r²SCAN predicts that lanthanum fluorosulfide (space group P63/mmc, No. 194) has a calculated VBM–CBM gap of 2.34 eV. In experiments on LaSF (P4/nmm), the optical gap is 2.8 eV (at an unstated temperature).
r²SCAN+rVV10 gives RbGeSbBr6 (space group P312, No. 149) a calculated VBM–CBM gap of 2.90 eV.